Computed values

crystal	space group	functional	bulk modulus K [GPa]	experiment
Pr3OsI3	P21/m	r2SCAN+rVV10	28	-
monoclinic C$_{7}$H$_{12}$O$_{10}$SZn	Cc, #9	r2SCAN+rVV10	30	-
MnPt6Ge	P4/mmm	r2SCAN	226	-
tetragonal Ti$_{4}$MgN$_{4}$	I4/mmm, #139	PBEsol	207	-
monoclinic Pd$_{2}$La$_{3}$Ca$_{2}$	C2/m, #12	r2SCAN	33	-
tetragonal In$_{2}$Ca$_{4}$O	I4$_{1}$/amd, #141	r2SCAN	49	-
orthorhombic CrAg$_{2}$O$_{4}$	Pnma, #62	r2SCAN	66	bulk modulus = 52 GPa (powder, 295 K, X-ray diffraction in a diamond-anvil cell to 3.5 GPa)
orthorhombic AlAuDy	Pnma, #62	r2SCAN	104	-
Lu3Y3Ni2	Pmc21	r2SCAN	56	-
trigonal WGaInO$_{6}$	P-31c, #163	r2SCAN	182	-
rhombohedral Hf$_{2}$PSe	R3m, #160	r2SCAN	129	-
monoclinic C$_{5}$H$_{3}$N$_{2}$S$_{2}$	P2$_{1}$, #4	r2SCAN+rVV10	15	-